Simulation summary

Compound & Symmetry & Case & experimental value & Method & Remark & ω$_{max}$(Γ) [1/cm] \\
\hline
W$_{2}$IrRh & Cmmm, No. 65 & - & - & PET-MAD-S 1.6 (machine-learned potential) & without LO-TO splitting & 216 \\
strontium selenite & Pnma, No. 62 & - & - & r2SCAN & without LO-TO splitting & 817 \\
YCo$_{2}$Ge$_{2}$ & I4/mmm, No. 139 & - & - & r2SCAN & without LO-TO splitting & 296 \\
TiPd$_{2}$ & I4/mmm, No. 139 & - & - & PET-MAD-S 1.6 (machine-learned potential) & without LO-TO splitting & 216 \\
rhombohedral neodymium oxyfluoride & - & - & highest zone-centre phonon 431.6 cm⁻¹ (powder, 1.7 K, Raman) & r2SCAN & without LO-TO splitting & 463 \\
TiRu2RhAl2 & Cmmm & - & - & HSE06 & without LO-TO splitting & 352 \\
La$_{4}$SbTe$_{2}$Se & P2/m, No. 10 & - & - & r2SCAN+rVV10 & without LO-TO splitting & 165 \\
YRhC$_{2}$ & Amm2, No. 38 & [010] axis strained by +2%, remaining dimensions unchanged & - & PBEsol & without LO-TO splitting & 1382 \\
potassium tetrabromoindate & Pnna, No. 52 & - & - & r2SCAN+rVV10 & without LO-TO splitting & 247 \\
ordered Cd$_{0.75}$Hg$_{0.25}$TlCl & I-42m, No. 121 & ε$_{biax}$ = -1.2% in the (001) plane & - & PET-OMat-S (machine-learned potential) & without LO-TO splitting & 98 \\
weberite-type Gd$_{3}$NbO$_{7}$ & C222$_{1}$, No. 20 & - & - & r2SCAN & without LO-TO splitting & 840 \\
CoNiAg & P3m1, No. 156 & - & - & EAM (force field) & without LO-TO splitting & 256 \\
LuInSe$_{2}$ & R3m, No. 160 & - & - & HISS & without LO-TO splitting & 171 \\
Sr$_{2}$HfS$_{4}$ & Pbam, No. 55 & +0.5% uniaxial strain parallel to [010] & - & r2SCAN & without LO-TO splitting & 337 \\
MgCoCr4O8 & I-4m2 & - & - & r2SCAN+U & without LO-TO splitting & 685 \\
MgSn(PO$_{4}$)$_{2}$ & C2/m, No. 12 & - & - & r2SCAN & without LO-TO splitting & 1244 \\